CeScS3 (space group Pnma), T/K = 600
functional: r2SCAN meta-GGA
lattice thermal conductivity (a): 1.3 W/(m K)
lattice thermal conductivity (b): 1.2 W/(m K)
lattice thermal conductivity (c): 1.1 W/(m K)

Ag2ZnSnTeS3 (space group Cm), T/K = 300
functional: r²SCAN+rVV10
lattice thermal conductivity (a): 0.82 W/(m K)
lattice thermal conductivity (b): 0.94 W/(m K)
lattice thermal conductivity (c): 0.66 W/(m K)

Ca3PN (space group Pnma), at 600 K
functional: r2SCAN meta-GGA
lattice thermal conductivity (a): 1.7 W/(m K)
lattice thermal conductivity (b): 2.0 W/(m K)
lattice thermal conductivity (c): 1.9 W/(m K)

NiScGaO4 (space group Imma), T/K = 300
functional: r²SCAN+U
lattice thermal conductivity (a): 29 W/(m K)
lattice thermal conductivity (b): 30 W/(m K)
lattice thermal conductivity (c): 27 W/(m K)

Sr2TiO4 (space group P21/c), T/K = 300
functional: r2SCAN meta-GGA
lattice thermal conductivity (a): 1.7 W/(m K)
lattice thermal conductivity (b): 2.3 W/(m K)
lattice thermal conductivity (c): 1.8 W/(m K)
experiment: Sr2TiO4 (I4/mmm): thermal conductivity 2.9 W/(m K) (film, 200 nm, along c, 295 K, time-domain thermoreflectance)

α-PbO2, T/K = 600
functional: r2SCAN meta-GGA
lattice thermal conductivity: 4.2 W/(m K)
isotopically pure lattice thermal conductivity: 4.2 W/(m K)
lattice thermal conductivity in 100 nm grains: 3.2 W/(m K)
lattice thermal diffusivity: 1.5 mm²/s
isochoric heat capacity: 2.86 MJ/(m³ K)
heat capacity weighted anharmonic linewidth percent of frequency: 4.2

X1 phase Y2SiO5, T/K = 300
functional: r2SCAN meta-GGA
lattice thermal conductivity: 2.6 W/(m K)
isotopically pure lattice thermal conductivity: 2.6 W/(m K)
lattice thermal conductivity in 100 nm grains: 2.3 W/(m K)
lattice thermal diffusivity: 1.1 mm²/s
isochoric heat capacity: 2.40 MJ/(m³ K)
heat capacity weighted anharmonic linewidth percent of frequency: 2.5
experiment: Y2SiO5 (monoclinic C, C2/c): thermal conductivity 4.4 W/(m K) (single crystal)

delafossite LuAgO2, T/K = 600
functional: r2SCAN meta-GGA
lattice thermal conductivity (a): 4.9 W/(m K)
lattice thermal conductivity (b): 4.9 W/(m K)
lattice thermal conductivity (c): 5.1 W/(m K)

SrLaMnTaO6 (space group Pc), at 600 K
functional: r²SCAN+U
lattice thermal conductivity (a): 1.8 W/(m K)
lattice thermal conductivity (b): 1.6 W/(m K)
lattice thermal conductivity (c): 1.9 W/(m K)

SrCaMgP2 (space group Cmc21), T/K = 300
functional: r²SCAN+rVV10
lattice thermal conductivity (a): 4.5 W/(m K)
lattice thermal conductivity (b): 2.6 W/(m K)
lattice thermal conductivity (c): 3.3 W/(m K)

CaBi2Te4 (space group R-3m), T/K = 300
functional: r²SCAN+rVV10
lattice thermal conductivity: 2.1 W/(m K)
isotopically pure lattice thermal conductivity: 2.1 W/(m K)
lattice thermal conductivity in 100 nm grains: 1.5 W/(m K)
lattice thermal diffusivity: 1.8 mm²/s
isochoric heat capacity: 1.18 MJ/(m³ K)
heat capacity weighted anharmonic linewidth percent of frequency: 1.7

KV(HPO3)2 (space group Cmc21), T/K = 300
functional: r²SCAN+U
lattice thermal conductivity (b): 2.2 W/(m K)

Cu2FeAsO6 (space group P1), T/K = 600
functional: r²SCAN+U
lattice thermal conductivity (a): 3.5 W/(m K)
lattice thermal conductivity (b): 3.3 W/(m K)
lattice thermal conductivity (c): 3.5 W/(m K)

VO2 (space group C2/m), T/K = 600
functional: r²SCAN+U
lattice thermal conductivity (a): 6.8 W/(m K)
lattice thermal conductivity (b): 10 W/(m K)
lattice thermal conductivity (c): 11 W/(m K)

Co21Sn2B6 (space group Fm-3m), T/K = 300
functional: r2SCAN meta-GGA
remark: metallic, and in good metals electrons carry most of the heat; the lattice part leaves out scattering by electrons, so may be too high
lattice thermal conductivity: 5.5 W/(m K)
isotopically pure lattice thermal conductivity: 5.5 W/(m K)
lattice thermal conductivity in 100 nm grains: 3.9 W/(m K)
lattice thermal diffusivity: 1.5 mm²/s
isochoric heat capacity: 3.55 MJ/(m³ K)
heat capacity weighted anharmonic linewidth percent of frequency: 1.1

NdBO3 (space group P-1), at 600 K
functional: r2SCAN meta-GGA
lattice thermal conductivity (a): 1.6 W/(m K)
lattice thermal conductivity (b): 1.5 W/(m K)
lattice thermal conductivity (c): 1.6 W/(m K)